Zn5InGaO8 (P21/m, #11) by HSE06 => calculated minimum direct band gap 2.77 eV
MnSe (R-3m, #166) by HSE06 => calculated minimum direct band gap 2.81 eV; vs measured: MnSe (F-43m): band gap = 3.4 eV (film)
zinc-blende MnTe by HSE06 => calculated minimum direct band gap 2.79 eV, calculated electronic band gap Eg with SOC included 2.65 eV; vs measured: MnTe (zincblende, F-43m): band gap = 3.2 eV (film, s-p bandgap, MBE epilayer, optical reflectance), band gap = 3.18 eV (film, 10 K)
NiAs2 (C2/c) by HSE06 => calculated minimum direct band gap 1.31 eV, calculated density 6.54 g/cm^3, E_hull (compound itself excluded from the hull) 20 meV atom⁻¹; vs measured: NiAs2 (rammelsbergite, Pnnm): density = 7.1 g/cm³ (specific gravity of natural mineral, ±0.1); NiAs2 (β, rammelsbergite, marcasite type, Pnnm): band gap = 0.05 eV (ceramic, thermal gap, approximate, from data at 400-500 K, resistivity vs temperature)
Ba2AgO2F (R-3m, #166) by r2SCAN => calculated minimum direct band gap 3.14 eV
TlCdBr2Cl (P4/mmm, #123) by r2SCAN+rVV10 => calculated minimum direct band gap 2.62 eV, calculated electronic band gap Eg with SOC included 1.79 eV
LiReO4 (I41cd) by HSE06 => calculated minimum direct band gap 5.85 eV
Ag2PbFeF8 (P2/m, #10) by HSE06 => calculated minimum direct band gap 0.86 eV, calculated electronic band gap Eg with SOC included 0.76 eV
BiFeIn2O6 (R3) by HSE06 => calculated minimum direct band gap 2.97 eV, calculated electronic band gap Eg with SOC included 2.79 eV
Ca3Rh2Ge3O12 (Ia-3d) by HSE06 => calculated minimum direct band gap 3.70 eV, calculated electronic band gap Eg with SOC included 3.67 eV
Ag2HgSnSeS3 (Cm, #8) by HSE06 => calculated minimum direct band gap 0.78 eV
Ca2Si5N8 (Cc, #9) by GW (G0W0 from r2SCAN) => calculated minimum direct band gap 5.60 eV, quasi-particle pole strength at the valence band top 0.79, quasi-particle pole strength at the conduction band bottom 0.84
Nd(OH)2Cl (P21/m, #11) by HSE06 (remark: 4f levels left out) => calculated minimum direct band gap 6.45 eV, calculated electronic band gap Eg with SOC included 6.41 eV
Cu2HgSiSe2S2 (C2, #5) by HSE06 => calculated minimum direct band gap 1.20 eV
Ba3SrBi6Se13 (P21/m, #11) by r2SCAN+rVV10 => calculated minimum direct band gap 0.71 eV, calculated electronic band gap Eg with SOC included 0.36 eV
BaPrTcN4 (P21/m, #11) by HSE06 (remark: 4f levels left out) => calculated minimum direct band gap 2.73 eV
La2GeI2 (R-3m, #166) by HSE06 => calculated minimum direct band gap 0.76 eV, calculated electronic band gap Eg with SOC included 0.60 eV, calculated lowest direct energy gap with spin–orbit effects 0.74 eV
EuMg2OsH8 (P-3m1) by r2SCAN => calculated minimum direct band gap 0.57 eV, calculated electronic band gap Eg with SOC included 0.19 eV
CaAgCrF6 (P-31c) by HSE06 => calculated minimum direct band gap 5.07 eV
KEuPdO3 (C2/m) by HSE06 => calculated minimum direct band gap 2.18 eV
Li2HgBr4 (I-4, #82) by HSE06 => calculated minimum direct band gap 3.60 eV, calculated electronic band gap Eg with SOC included 3.43 eV, calculated lowest direct energy gap with spin–orbit effects 3.43 eV
CuPuBr6 (C2/m) by HSE06 => calculated minimum direct band gap 1.88 eV
RbBiIn2Br6 (R3, #146) by HSE06 => calculated minimum direct band gap 3.14 eV, calculated electronic band gap Eg with SOC included 2.37 eV, calculated lowest direct energy gap with spin–orbit effects 2.44 eV
KRuH2Cl8 (P-1) by HSE06 => calculated minimum direct band gap 1.95 eV